We ran DFT (r2SCAN) on CaPd2Si2 in I4/mmm and found that its dω_max/dP is 8.6 cm-1/GPa, its mode Grüneisen parameter γ of the highest optical phonon is 2.58, its minimum Grüneisen coefficient of vibrational modes with wavenumbers of at least 50 cm-1 is 1.35 and its B_0 is 114 GPa.
When Pt3Cd in Cmmm is calculated with DFT (r2SCAN), the dω_max/dP is 2.3 cm-1/GPa, the mode Grüneisen parameter γ of the highest optical phonon is 2.49, the minimum Grüneisen coefficient of vibrational modes with wavenumbers of at least 50 cm-1 is 2.0 and the B_0 is 213 GPa.
When CaCd2 in Imma is calculated with DFT (r2SCAN), the dω_max/dP is 9.4 cm-1/GPa, the mode Grüneisen parameter γ of the highest optical phonon is 2.20, the minimum Grüneisen coefficient of vibrational modes with wavenumbers of at least 50 cm-1 is 0.8 and the B_0 is 41 GPa.
We ran DFT (r2SCAN) on β-iron monoboride (remark: In frozen waves, with the same functional and other k-points, the mode nearest to the one at 517 cm⁻¹ lies at 538, so that frequency is doubtful) and found that its dω_max/dP is 2.9 cm-1/GPa, its mode Grüneisen parameter γ of the highest optical phonon is 0.84, its minimum Grüneisen coefficient of vibrational modes with wavenumbers of at least 50 cm-1 is 0.84 and its B_0 is 236 GPa. When it is measured, the bulk modulus is 248 GPa (powder, X-ray diffraction in a diamond anvil cell to 24 GPa).
When Pr3Si2O8Cl in C2/c is calculated with DFT (r2SCAN), the dω_max/dP is 4.7 cm-1/GPa, the mode Grüneisen parameter γ of the highest optical phonon is 0.51, the minimum Grüneisen coefficient of vibrational modes with wavenumbers of at least 50 cm-1 is -2.0 and the B_0 is 112 GPa.
When CaCu2O3 in Pmmn is calculated with DFT (r2SCAN), the dω_max/dP is 2.7 cm-1/GPa, the mode Grüneisen parameter γ of the highest optical phonon is 0.27, the minimum Grüneisen coefficient of vibrational modes with wavenumbers of at least 50 cm-1 is -0.8 and the B_0 is 65 GPa.
We ran DFT (r2SCAN) on SrNi2Si in Pmmn and found that its dω_max/dP is 6.4 cm-1/GPa, its mode Grüneisen parameter γ of the highest optical phonon is 1.23, its minimum Grüneisen coefficient of vibrational modes with wavenumbers of at least 50 cm-1 is 0.49 and its B_0 is 76 GPa.
We ran r²SCAN+rVV10 on Cu2ZnGeTe4 in I-4 and found that its dω_max/dP is 5.0 cm-1/GPa, its mode Grüneisen parameter γ of the highest optical phonon is 1.30, its minimum Grüneisen coefficient of vibrational modes with wavenumbers of at least 50 cm-1 is -1.6 and its B_0 is 57 GPa.
When Ti2In2N in R-3m is calculated with DFT (r2SCAN), the dω_max/dP is 5.7 cm-1/GPa, the mode Grüneisen parameter γ of the highest optical phonon is 1.12 and the B_0 is 110 GPa.
When beta-tungsten monoboride in Cmcm is calculated with DFT (r2SCAN), the dω_max/dP is 3.4 cm-1/GPa, the mode Grüneisen parameter γ of the highest optical phonon is 1.84, the minimum Grüneisen coefficient of vibrational modes with wavenumbers of at least 50 cm-1 is 1.69 and the B_0 is 359 GPa. As measured, WB (I41/amd) has a bulk modulus of 381 GPa (powder, radial X-ray diffraction in a diamond anvil cell to 36 GPa).